{"formula": "P (P-1, 24 atoms per cell, 158 K, diffraction)", "source": "experimental", "unit-cell volume [Å³]": 635.2}
{"formula": "KCoH3C3O6 (C2/c, Z = 4, 293 K, diffraction)", "source": "experimental", "unit-cell volume [Å³]": 657.8}
{"formula": "HoAgGe (P-62m, Z = 3, diffraction)", "source": "experimental", "unit-cell volume [Å³]": 182.1}
{"formula": "Ti2Ni (E9_3, Fd-3m, 96 atoms per cell)", "source": "experimental", "unit-cell volume [Å³]": 1447}